- Cu2ZnSnSe4 [I-42m]: r2SCAN average κ_L at 300 K 7.219 W/mK, lattice thermal conductivity κ_⊥ (normal to c) at 300 K 7.397 W/mK, c-axis lattice thermal conductivity at 300 K 6.862 W/mK, average lattice thermal conductivity of the isotopically pure crystal at 300 K 7.302 W/mK [experiment: thermal conductivity 3.2 W/(m K) (stannite, 298 K)]
- CuPN2 [I-42d]: PET-OMat-S (machine-learned potential) average κ_L at 300 K 11.29 W/mK, lattice thermal conductivity κ_⊥ (normal to c) at 300 K 9.701 W/mK, c-axis lattice thermal conductivity at 300 K 14.48 W/mK, average lattice thermal conductivity of the isotopically pure crystal at 300 K 11.33 W/mK
- 2H-molybdenum ditelluride [P6₃/mmc, hexagonal]: r²SCAN+rVV10 average κ_L at 300 K 18.59 W/mK, lattice thermal conductivity κ_⊥ (normal to c) at 300 K 26.64 W/mK, average lattice thermal conductivity of the isotopically pure crystal at 300 K 19.92 W/mK [experiment: thermal conductivity 19 W/(m K) (single crystal, in the basal plane, 300 K, beam-offset TDTR)]
- rubidium gold oxide (RbAuO₂) [Cmcm, orthorhombic]: PET-OMat-S (machine-learned potential) average κ_L at 300 K 3.745 W/mK, average lattice thermal conductivity of the isotopically pure crystal at 300 K 3.752 W/mK
- magnesium nitride [R3̄c, rhombohedral], -0.5% [0001] uniaxial strain: PET-MAD-S 1.6+D3(BJ) (machine-learned potential) average κ_L at 300 K 16.19 W/mK, lattice thermal conductivity κ_⊥ (normal to c) at 300 K 15.49 W/mK, c-axis lattice thermal conductivity at 300 K 17.57 W/mK, average lattice thermal conductivity of the isotopically pure crystal at 300 K 16.86 W/mK
- beryllium cadmium selenide (Be₃CdSe₄) [P4̄3m, cubic]: PET-OMat-S+D3(BJ) (machine-learned potential) average κ_L at 300 K 11.87 W/mK, average lattice thermal conductivity of the isotopically pure crystal at 300 K 12.76 W/mK
- zinc metagermanate ilmenite: r2SCAN average κ_L at 300 K 11.14 W/mK, lattice thermal conductivity κ_⊥ (normal to c) at 300 K 12.47 W/mK, c-axis lattice thermal conductivity at 300 K 8.486 W/mK, average lattice thermal conductivity of the isotopically pure crystal at 300 K 11.36 W/mK
- 2H-ScCuO2 [P63/mmc], +3.38% shear strain between [0001] and [11-20]: PET-OMAD-S (machine-learned potential) (remark: doubtful: differences from other cells or methods may come from unequal k-meshes, smearings or other settings) average κ_L at 300 K 9.184 W/mK, lattice thermal conductivity κ_⊥ (normal to c) at 300 K 9.957 W/mK, c-axis lattice thermal conductivity at 300 K 7.637 W/mK, average lattice thermal conductivity of the isotopically pure crystal at 300 K 9.256 W/mK
- 2H-tungsten diselenide [P6₃/mmc, hexagonal], +1.5% [112̄0] uniaxial strain: PET-OMAD-S+D3(BJ) (machine-learned potential) average κ_L at 300 K 41.81 W/mK, lattice thermal conductivity κ_⊥ (normal to c) at 300 K 60.04 W/mK, c-axis lattice thermal conductivity at 300 K 5.346 W/mK, average lattice thermal conductivity of the isotopically pure crystal at 300 K 45.75 W/mK [experiment: unstrained WSe2 (P63/mmc): thermal conductivity 2.45 W/(m K) (along c, 295 K, time-domain thermoreflectance), thermal conductivity 40 W/(m K) (in the basal plane, 295 K, time-domain thermoreflectance)]
- scandium gallium aluminum nitride (ScGaAlN₃) [P3m1, trigonal], -1% [11̄00] uniaxial strain: PET-OMat-S (machine-learned potential) average κ_L at 300 K 7.149 W/mK, lattice thermal conductivity κ_⊥ (normal to c) at 300 K 7.945 W/mK, c-axis lattice thermal conductivity at 300 K 5.556 W/mK, average lattice thermal conductivity of the isotopically pure crystal at 300 K 7.166 W/mK
- Li₃Sr₃P₂Sb [P6̄2m, hexagonal]: r2SCAN average κ_L at 300 K 2.324 W/mK, lattice thermal conductivity κ_⊥ (normal to c) at 300 K 1.878 W/mK, c-axis lattice thermal conductivity at 300 K 3.216 W/mK, average lattice thermal conductivity of the isotopically pure crystal at 300 K 2.333 W/mK
- pyrite-type zinc diselenide [Pa3̄, cubic]: r2SCAN average κ_L at 300 K 1.553 W/mK, average lattice thermal conductivity of the isotopically pure crystal at 300 K 1.559 W/mK
- SrMg2As2 [P-3m1]: PBEsol average κ_L at 300 K 7.525 W/mK, lattice thermal conductivity κ_⊥ (normal to c) at 300 K 7.644 W/mK, c-axis lattice thermal conductivity at 300 K 7.287 W/mK, average lattice thermal conductivity of the isotopically pure crystal at 300 K 7.611 W/mK
- SnS2 [Fd-3m]: PET-OMAD-S+D3(BJ) (machine-learned potential) average κ_L at 300 K 7.686 W/mK, average lattice thermal conductivity of the isotopically pure crystal at 300 K 7.891 W/mK [experiment: SnS2 (P-3m1): thermal conductivity 3.45 W/(m K) (nanostructure, 16 nm, in the basal plane, 295 K, microfabricated thermoelectric measurement platform)]
- Na2AgPO4 [I-42m]: r2SCAN average κ_L at 300 K 1.855 W/mK, lattice thermal conductivity κ_⊥ (normal to c) at 300 K 2.010 W/mK, c-axis lattice thermal conductivity at 300 K 1.543 W/mK, average lattice thermal conductivity of the isotopically pure crystal at 300 K 1.856 W/mK